ordered KI0.25Cl0.75 [No. 221]
functional: GGA-PBEsol
static dielectric constant: 7.2

Hf2CN [No. 123]
functional: GGA-PBEsol
elastic modulus C13: 108.4 GPa
elastic modulus C33: 607.2 GPa
elastic modulus C44: 184.8 GPa
Poisson's ratio (Hill): 0.198
polycrystalline longitudinal elastic wave velocity v_l: 6.390 km s⁻¹
v_t (polycrystal): 3.920 km s⁻¹

LaB2N3 [No. 8]
functional: r²SCAN
static dielectric constant: 14.3

TaVN [P4/nmm]
functional: PET-OMAD-S (machine-learned potential)
softest optical mode frequency at q = 0 (negative if unstable): 104.1 1/cm

RaTiS3 (radium titanium sulfide) [No. 36]
functional: r²SCAN+rVV10
density: 5.16 g cm⁻³
E_hull (compound itself excluded from the hull): -44 meV/atom
crystal binding energy relative to isolated atoms: 5.13 eV atom⁻¹

CsVI3 (cesium vanadium iodide) [No. 221]
functional: HSE
calculated E_g^dir: 3.25 eV

Cs2AgScCl6 (cesium silver scandium chloride) [No. 225]
functional: HSE
calculated electronic band gap: 4.90 eV

Mg3Ni3MnO8 (magnesium nickel manganese oxide) [No. 166]
functional: r²SCAN+U
density: 4.92 g cm⁻³
E_hull (compound itself excluded from the hull): 4 meV/atom

ordered Ba0.5Sr0.5 [No. 123]
functional: GGA-PBE
density of states within about 0.4 eV of the Fermi energy: 1.604 states/eV per atom

HfNbSi2O8 [I-4m2], Al substituting for Si (site 1 of 2), 1 in 6
functional: GGA-PBE
density of states within about 0.4 eV of the Fermi energy: 0.200 states/eV per atom

Rb3CoS3 [C2/m]
functional: r²SCAN
E_f: -1.05 eV atom⁻¹

Ca3Ga5 intermetallic [No. 63]
functional: r²SCAN
E_f: -0.59 eV atom⁻¹

cubic K2OsBr6
functional: r²SCAN
calculated electronic band gap: 0.00 eV

FeAs2P2 [No. 20]
functional: r²SCAN
E_f: -0.11 eV atom⁻¹

AgNCO [No. 160]
functional: GGA-PBE
electron effective mass: 0.74 m0

Ge2Bi3SbTe8 [No. 6], two-dimensional crystal, 1L
functional: rev-vdW-DF2
cleaving energy: 0.33 J m-2

CsI2O5F [No. 8]
functional: r²SCAN+rVV10
lowest Γ-point optical vibrational wavenumber: 52 1/cm
highest Γ-point phonon frequency including LO–TO splitting: 871 1/cm
average polar-mode frequency ⟨ω⟩: 151 1/cm

Zr4Rh4Si7 (zirconium rhodium silicide) [No. 139]
functional: r²SCAN
E_f: -0.96 eV atom⁻¹

MnV3O5 (manganese vanadium oxide) [No. 2]
functional: r²SCAN+U
density: 4.90 g cm⁻³

C3N3Cl3 [No. 15]
functional: HSE
calculated E_g^dir: 5.41 eV

ordered Ge0.625Si0.375 [No. 8], uniaxial [010] strain of -3%, laterally clamped
functional: mBJ
calculated direct gap E_g,dir: 0.650 eV

NaBaP (sodium barium phosphide) [No. 189]
functional: G0W0 from r²SCAN, before the exciton
calculated G₀W₀ quasiparticle gap (excitonic effects neglected): 1.83 eV

hexagonal CdTe, under 6 GPa pressure
functional: HSE06@PBE
calculated direct gap E_g,dir: 1.773 eV
observed: CdTe (P63mc): band gap 1.47 eV (film, UV-Vis absorption)

Sr3SnSeS3 [No. 8], carriers: both
functional: a calculation of masses (PBEsol's bands fitted to HSE06's, with spin-orbit coupling)
N_v*K* for holes (HSE06): 4.7
assured N_v*K* for holes (HSE06): 4.7
minimum vertical separation between the two highest valence bands near the VBM (HSE06): 2.07 eV